First-principles data

Formula & Space group & System & Method & Remark & Result & experiment \\
\hline
MnN & F$\bar{4}$3m & - & r²SCAN & - & Im ε$_{inter}$ at ħω = 0.5 eV 17; Im ε$_{inter}$ at ħω = 0.75 eV 31; Im ε$_{inter}$ at ħω = 1 eV 29; Im ε$_{inter}$ at ħω = 1.25 eV 18; Im ε$_{inter}$ at ħω = 1.5 eV 12; Im ε$_{inter}$ at ħω = 2 eV 14 & - \\
Ba$_2$Bi$_4$Ca$_3$ & P2$_1$/c & electron transport & HSE06 with spin–orbit coupling & - & 600 K Seebeck coefficient when doped to 1e+18 carriers per cubic centimeter 116 μV K⁻¹; 600 K Seebeck coefficient when doped to 1e+19 carriers per cubic centimeter -208 μV K⁻¹; 600 K Seebeck coefficient when doped to 1e+20 carriers per cubic centimeter -241 μV K⁻¹; 600 K Seebeck coefficient when doped to 1e+21 carriers per cubic centimeter -105 μV K⁻¹ & - \\
Cr$_3$Na$_4$O$_{14}$U & P$\bar{1}$ & - & r²SCAN & - & electric field gradient V$_{zz}$ at U 100 ×10²¹ V/m²; U quadrupolar asymmetry parameter η$_Q$ 0.11 & - \\
β-Ca$_3$N$_2$ & - & (0001) surface plane & r²SCAN & - & WF 2.56 eV & - \\
C4H4Cl2 & P-1 & at 1.5 GPa & HSE06+D3 & - & calculated energy gap 3.43 eV & - \\
NiCuBi & P4/nmm & - & r²SCAN & - & real part of the relative permittivity at 633 nm -0.44; imaginary part of the relative permittivity at 633 nm 23 & - \\
FrLaO$_8$Se$_2$ & P$\bar{3}$ & - & r²SCAN & - & m* of holes parallel to the (001) plane 5.8 mₑ; c-axis hole effective mass 5.3 mₑ & - \\
C7H4N2O2 & P212121 & - & HSE06 & - & calculated energy gap 3.74 eV & - \\
Pu$_2$S$_6$TiTl$_2$ & C2/m & - & r2SCAN+rVV10 & - & ΔH$_f$ -1.47 eV per atom & - \\
film of tetragonal Nb$_4$O$_5$ (201) on hexagonal Al$_5$C$_3$N (0001) & - & - & r2SCAN+rVV10 & this method failed a lab check: work of separation & interfacial work of separation 2.45 J/m^2 & - \\
IrLiO$_6$Tl$_2$ & P2$_1$/c & (10$\bar{1}$) surface plane & r²SCAN & - & WF 5.12 eV & - \\
Ti2MnPtC & P4/mmm & - & r²SCAN & - & plasma energy 3.32 eV; root-mean-square Fermi velocity 2.63 ×10⁵ m/s; resistivity–mean free path product (ρλ) 14.2 ×10⁻¹⁶ Ω m²; plasma frequency along the direction where it is lowest 1.66 eV; largest intraband plasma frequency 3.89 eV; ρλ product along the best axis 10.7 ×10⁻¹⁶ Ω m² & - \\
beta-MgMoO$_4$ & - & -2.25% biaxial strain parallel to (001) & HSE06 & - & calculated energy gap 5.26 eV & unstrained MgMoO4 (C2/m): band gap = 4.97 eV (single crystal, optical absorption edge) \\
Ta2O5 & Cmmm & +1.2% biaxial strain in the (100) plane & MVS & - & calculated minimum direct band gap 3.548 eV & unstrained Ta2O5 (Amm2): band gap = 4.0 eV (powder, diffuse reflectance) \\
IrMg$_2$O$_6$Zn & R3 & [11$\bar{2}$0], [0001] shear strain component = +4.5% & OFR2 & - & mean density of states in a window of roughly ±0.2 eV centred on E$_F$ 0.703 states/eV per atom & - \\
Bi$_2$Hf$_6$Si & P$\bar{6}$2m & - & r²SCAN & - & maximum ρλ over the transport axes 35.1 ×10⁻¹⁶ Ω m² & - \\
La3RuIn & P-1 & - & r²SCAN & - & La–Ru nearest-neighbor distance 2.56 Å; Ru–In nearest-neighbor distance 2.92 Å & - \\
CoF$_4$Li & P2$_1$/c & (010) surface plane, terminated by F over F and LiCo & r2SCAN+U & - & surface formation energy 0.60 J/m^2 & - \\
melt-quenched amorphous FeGaP (atomic ratio Fe:Ga:P = 69:19:12) & - & - & r²SCAN & a learned potential made the glass; some cells are partly ordered & c$_v$ (harmonic, 500 K) 0.436 J/g·K; c$_v$ (harmonic, 600 K) 0.440 J/g·K & - \\
Ni13Au3 & Amm2 & - & r²SCAN & - & N(E$_F$) including spin-orbit coupling 1.16 per eV per atom & - \\
Bi$_4$S$_5$Se & C2/m & S monovacancy (VS), Wyckoff 4i, at 0.33 0 0.65 in direct coordinates & HSE06 & further charges may be stable & (+/2+) thermodynamic transition level above the valence band edge 0.99 eV; (+/2+) thermodynamic transition level below the conduction band edge 0.00 eV; (0/+) thermodynamic transition level above the valence band edge 0.99 eV; (0/+) thermodynamic transition level below the conduction band edge 0.00 eV & - \\
Cu2CdGeTe4 & I-42m & +2.4% biaxial strain in the (001) plane & HSE06 & - & calculated energy gap 0.59 eV & - \\
Ca$_2$InO$_6$Os & P2$_1$/c & evaluated at temperature T = 600 K & r²SCAN & - & 50% quantile of the κ$_L$-weighted phonon frequency distribution 67 cm-1; 90% quantile of the κ$_L$-weighted phonon frequency distribution 241 cm-1 & - \\
Al$_2$MgN$_4$Si & I$\bar{4}$2m & Ti-for-Al substitution (TiAl) & DD-RSH-CAM & further charges may be stable & (0/+) thermodynamic transition level above the valence band edge 3.57 eV & - \\
GaSb & - & vacancy–Be complex (VGa–BeGa) & HSE06 & Be_Ga–v_Ga can rearrange into a lower defect & net spin magnetic moment m$_s$ at defect charge -3 1 μB & - \\
GaIn$_3$N$_4$ & P3m1 & - & r²SCAN & - & lattice constant a 3.455 Å; c lattice constant 11.25 Å; volumetric mass density 6.715 g/cm3; avg. NN distance r$_{NN}$ 2.074 Å & - \\
BeCl$_6$Zn$_2$ & C2/c & - & r2SCAN+rVV10 & - & Be–Cl nearest-neighbor distance 2.02 Å; Zn–Cl nearest-neighbor distance 2.25 Å & - \\
GeSSb & Pnna & - & r2SCAN+rVV10 & - & elastic stiffness C44 4.8 GPa; elastic stiffness C55 6.2 GPa; elastic stiffness C66 35.3 GPa & - \\
Rb$_2$(C$_6$HO$_4$Cl$_2$)$_2$(C$_6$H$_2$O$_4$Cl$_2$)·6H$_2$O & P$\bar{1}$ & - & r2SCAN+rVV10 & - & mean atomic volume 11.3 Å³/atom & - \\
glassy Si–Al–O–N (23.5 at.% Si, 15.6 at.% Al, 42 at.% O and 18.9 at.% N) & - & - & r2SCAN+rVV10 & a learned potential made the glass; this method failed its lab check; its conductivities tend to be low & thermal conductivity (Allen-Feldman, 300 K) 1.21 W/(m K); thermal diffusivity D at T = 300 K 0.573 mm²/s & - \\
Rb$_2$S$_7$SrU$_2$ & I4/mmm & - & r2SCAN+rVV10 & - & energy above the ground-state hull 69 meV atom⁻¹; cohesion energy 4.80 eV per atom; volumetric mass density 4.48 g/cm3; SOC-corrected formation energy -1.722 eV per atom & - \\
NiVO4 & Cmcm & - & r2SCAN+U & - & energy above the ground-state hull 132 meV atom⁻¹; volumetric mass density 4.30 g/cm3 & - \\